Q: What does r2SCAN meta-GGA give for orthorhombic Au₇Rb₃ (Cmmm)?
A: The median-to-maximum ratio of the plasma frequencies along the three principal axes is 0.60.

Q: What does PBE+D3(BJ) give for a sheet of VCl3 (R-3) (1 layer)?
A: The cleavage energy Ecl is 0.23 J m⁻².

Task: estimate the DFT-LDA result for tetragonal Ag₂PtIr (P4/mmm).
Answer: net spin moment 0.00 μB/atom

Q: What does r2SCAN meta-GGA give for trigonal Ta₂Mg₆SiC (P3m1)?
A: The mass per unit volume is 4.84 g/cc, the energy relative to competing phases is 140 meV per atom, the E_coh is 3.98 eV atom⁻¹ and the N(EF) is 0.37 per eV per atom.

Task: estimate the EAM (force field) result for trigonal CuAuCo (P3m1).
Answer: average volume per atom 13.6 Å^3/atom

Q: What does r²SCAN+U give for Cr2O3F (Amm2)?
A: The mass per unit volume is 4.74 g/cc and the N(EF) is 0.166 per eV per atom.

Task: estimate the r2SCAN meta-GGA result for orthorhombic PtRhSi (Pnma) (no spin).
Answer: average volume per atom 13.8 Å^3/atom

Task: estimate the r2SCAN meta-GGA result for a (0001)-oriented trigonal AgPtBa₂ surface (P-3m1).
Answer: E_surf 0.21 J m⁻²

Task: estimate the r2SCAN meta-GGA result for trigonal Mg₂La₃SbO₉ (P-3c1).
Answer: average volume per atom 12.7 Å^3/atom

Q: What does HSE06 hybrid DFT give for LiYO2 (R-3m)?
A: The average volume per atom is 12.2 Å^3/atom.
Measurements on LiYO2 (P21/c) find a volume of 12.87 Å³/atom (diffraction).

Q: What does HSE06@PBE give for alpha-BeO (at 12 GPa)?
A: The calculated energy gap is 10.08 eV.
Experimentally, BeO (wurtzite, P63mc) at ambient pressure has a band gap of 10.6 eV.

Task: estimate the r2SCAN meta-GGA result for orthorhombic BiCuK₂ (Cmcm).
Answer: mass per unit volume 4.27 g/cc, energy relative to competing phases 71 meV per atom and E_coh 2.28 eV atom⁻¹

Q: What does r2SCAN meta-GGA give for orthorhombic Sc₂GeSi₂ (Pmmn)?
A: The average volume per atom is 17.9 Å^3/atom.

Task: estimate the DFT (PBEsol) result for wurtzite BP (+1% biaxial strain in the (0001) plane).
Answer: strain along the (0001) plane normal -0.115 %

Task: estimate the r2SCAN meta-GGA result for monoclinic Fe₂Sc₂Si₂C (C2/m).
Answer: E_f -0.59 eV atom⁻¹

Q: What does r2SCAN meta-GGA give for orthorhombic Eu₂CO₃F₂ (Fmm2)?
A: The average volume per atom is 13.8 Å^3/atom.

Q: What does r2SCAN meta-GGA give for cubic MgLi₂Si (F-43m)?
A: The mass per unit volume is 1.71 g/cc, the energy relative to competing phases is 18 meV per atom and the E_coh is 2.65 eV atom⁻¹.

Task: estimate the r²SCAN+rVV10 result for orthorhombic Rh₃BaO₆ (Cmcm).
Answer: calculated energy gap 0.00 eV

Task: estimate the PET-MAD-S 1.6 (machine-learned potential) result for InScN2 (P3m1).
Answer: C44 53.82 GPa, ν (Hill average) 0.340, vL (polycrystal) 6.122 km s⁻¹, speed of sound (shear waves, polycrystal) 3.013 km s⁻¹ and ΘD (elastic) 408.7 K

Q: What does HSE06 hybrid DFT give for tetragonal ordered InP₀.₅As₀.₅ (P-4m2) (at 4 GPa)?
A: The calculated lowest direct band-gap energy E_dir is 0.825 eV.

Task: estimate the r²SCAN+U result for KAgMnCl6 (I-4).
Answer: mass per unit volume 2.91 g/cc, energy relative to competing phases 60 meV per atom and N(EF) 0.18 per eV per atom

Task: estimate the PET-OMat-S (machine-learned potential) result for wurtzite ZnS (+2.25% biaxial strain in the (0001) plane) (remark: without LO-TO splitting).
Answer: ω_max(Γ) 319 1/cm
As measured, unstrained ZnS (F-43m) has a highest zone-centre phonon of 278 cm⁻¹ (at 16 K, by Raman scattering).

Q: What does VASP (PBE) give for the NV⁻ defect with Sn(side) and Sn(back) in 3C-SiC strained by (0, +1, −1)%?
A: The longitudinal zero-field splitting is 1730 MHz, the Fermi contact interaction for carbon-13 at C1 is 113 MHz and the ¹³C hyperfine dipole–dipole term b at the C1 position is 16.5 MHz.

Task: estimate the rev-vdW-DF2 result for a 2D form of monoclinic Sn₂Ge₂S₃Te (Pm) (1 layer).
Answer: cleavage energy Ecl 0.51 J m⁻²

Q: What does r2SCAN meta-GGA give for trigonal MgCu₂S₂ (P-3m1)?
A: The E_f is -0.75 eV atom⁻¹.

Q: What does HSE06@PBE give for a (001)-oriented rutile MgF₂ surface (4.5 Å film)?
A: The calculated lowest direct band-gap energy E_dir is 7.851 eV.
Experimentally, bulk MgF2 (P42/mnm) has a band gap of 12.4 eV (reflectance).

Task: estimate the rSCAN result for the neutral Ge_Pd defect in full-Heusler Pd₂LiGe (32-atom cell, from the pure elements) (remark: doubtful: it includes the strain energy of another functional's geometry).
Answer: defect formation energy 1.34 eV

Task: estimate the DFT code (r²SCAN) result for sodium-doped CuGaO₂ containing 35 mol% CuScO₂, with a dopant concentration of 10^16 cm⁻³, after growth in 10^0 bar of hydrogen at 950 °C, copper share 0.6 and anion share 0.5 followed by annealing at 500 °C (remark: hydrogen from H2 or its compound with the anion, whichever gives it the lower chemical potential).
Answer: log₁₀ of the charge carried by compensating defects in e per cm³ 15.32

Q: What does r2SCAN meta-GGA give for rhombohedral Be₂BO₃F (R-3c)?
A: The mass per unit volume is 2.24 g/cc, the energy relative to competing phases is -60 meV per atom and the E_coh is 6.32 eV atom⁻¹.

Task: estimate the DFT (PBEsol) result for rhombohedral ordered Hg₀.₂Zn₀.₈S (R3m).
Answer: lowest q = 0 optical phonon frequency ν_opt (minus sign if imaginary) 27.50 1/cm

Task: estimate the HSE06 hybrid DFT result for orthorhombic InZnCsF₆ (Imma).
Answer: calculated energy gap 5.43 eV

Task: estimate the r2SCAN meta-GGA result for orthorhombic VAg₃S₄ (Pmn2₁).
Answer: lowest energy change on exchanging the positions of two dissimilar atoms 3.08 eV